formula & space group & case & expt. & functional & result \\
\hline
orthorhombic NbRu₂Mo₃ & Amm2 & - & - & PET-OMAD-S (machine-learned potential) & lowest optical phonon at the zone centre (negative if imaginary) 58.23 cm⁻¹ \\
tetragonal Ag₅Cu & P4/mmm & - & - & HSE06 & lowest optical phonon at the zone centre (negative if imaginary) 51.62 cm⁻¹ \\
hexagonal VIrPd & P6₃/mmc & with the lattice vectors of VIrCo & - & r2SCAN & lowest optical phonon at the zone centre (negative if imaginary) 117.3 cm⁻¹ \\
B2NP & P3m1 & - & - & GFN1-xTB (tight binding) & lowest optical phonon at the zone centre (negative if imaginary) 267.0 cm⁻¹ \\
Ta2PtPd & Cmmm & - & - & PET-MAD-S 1.6 (machine-learned potential) & lowest optical phonon at the zone centre (negative if imaginary) 57.52 cm⁻¹ \\
orthorhombic ordered Rb₀.₅Li₀.₅Br & Immm & P = 4.5 GPa & - & r2SCAN & lowest optical phonon at the zone centre (negative if imaginary) 52.39 cm⁻¹; mean electronic relative permittivity 2.857; long-wavelength refractive index (mean over directions) 1.690 \\
cubic ordered Ti₀.₅Zr₀.₅Mo₂ & F-43m & - & - & r2SCAN & lowest optical phonon at the zone centre (negative if imaginary) 175.9 cm⁻¹ \\
scheelite-type zirconium germanate & - & +1.5% (001) biaxial strain & - & PBEsol & lowest optical phonon at the zone centre (negative if imaginary) 160.3 cm⁻¹; mean electronic relative permittivity 5.032; long-wavelength refractive index (mean over directions) 2.243; birefringence (extraordinary less ordinary index) -0.073 \\
tetragonal Nb₂Zn & P4/nmm & - & - & HSEsol & lowest optical phonon at the zone centre (negative if imaginary) 72.99 cm⁻¹ \\
tetragonal tantalum tetratelluride & P4/mcc & +1.6% uniaxial deformation along [001], cell otherwise fixed & - & PET-OMAD-S (machine-learned potential) & lowest optical phonon at the zone centre (negative if imaginary) 66.19 cm⁻¹ \\
Sc8Zr2ZnHg & I4/mmm & - & - & r2SCAN & lowest optical phonon at the zone centre (negative if imaginary) 60.22 cm⁻¹ \\
RuCuAl2 & Fm-3m & - & - & PET-OMat-S (machine-learned potential) & lowest optical phonon at the zone centre (negative if imaginary) 154.2 cm⁻¹ \\
rhombohedral CrMo₃Ru₂ & R-3m & +1.2% (11-20) biaxial strain & - & PBEsol & lowest optical phonon at the zone centre (negative if imaginary) 73.78 cm⁻¹ \\
rhombohedral LaNiAl₄Ge₂ & R-3m & +2% biaxial (0001) strain at constant perpendicular cell length & - & r2SCAN & lowest optical phonon at the zone centre (negative if imaginary) 77.96 cm⁻¹ \\
orthorhombic Rb₂PdSe₂ & Immm & with the lattice vectors of Cs₂PdSe₂ & - & r2SCAN & lowest optical phonon at the zone centre (negative if imaginary) 41.60 cm⁻¹; mean electronic relative permittivity 5.530; long-wavelength refractive index (mean over directions) 2.352 \\
cubic Cr₂Pt & Fd-3m & - & - & LDA & lowest optical phonon at the zone centre (negative if imaginary) 123.0 cm⁻¹ \\
Hf5C4N & Immm & - & - & PET-OMat-S (machine-learned potential) & lowest optical phonon at the zone centre (negative if imaginary) 98.93 cm⁻¹ \\
SiH3I & Pmn21 & at 4.5 GPa & - & rVV10 & lowest optical phonon at the zone centre (negative if imaginary) 60.71 cm⁻¹ \\
Ti3ReNi2 & P4/mmm & -3% uniaxial strain along [100] & - & PBEsol & lowest optical phonon at the zone centre (negative if imaginary) 100.0 cm⁻¹ \\
Cs3O4F & I4/mmm & on the lattice of Rb3O4F & - & r2SCAN & lowest optical phonon at the zone centre (negative if imaginary) 18.65 cm⁻¹ \\
Cu2ZnGeTe4 & I-4 & - & thermal conductivity = 3.8 W/(m K) (295 K, less the electrons' part, lattice part) & PBEsol & lowest optical phonon at the zone centre (negative if imaginary) 53.06 cm⁻¹; mean lattice thermal conductivity at 300 K 10.44 W/(m K); lattice thermal conductivity across the c axis at 300 K 10.71 W/(m K); lattice thermal conductivity along the c axis at 300 K 9.904 W/(m K); mean lattice thermal conductivity at 300 K with a single isotope of each element 10.72 W/(m K) \\
YMn2Ge2 & I4/mmm & - & - & PBEsol & lowest optical phonon at the zone centre (negative if imaginary) 135.7 cm⁻¹ \\
orthorhombic MgZnHg₂SeTe₃ & Pmm2 & - & - & PBEsol & lowest optical phonon at the zone centre (negative if imaginary) 22.91 cm⁻¹ \\
Cd3Zn2S4Se & R3m & -1% uniaxial strain along [11-20] & - & Stillinger-Weber (force field) & lowest optical phonon at the zone centre (negative if imaginary) 47.15 cm⁻¹ \\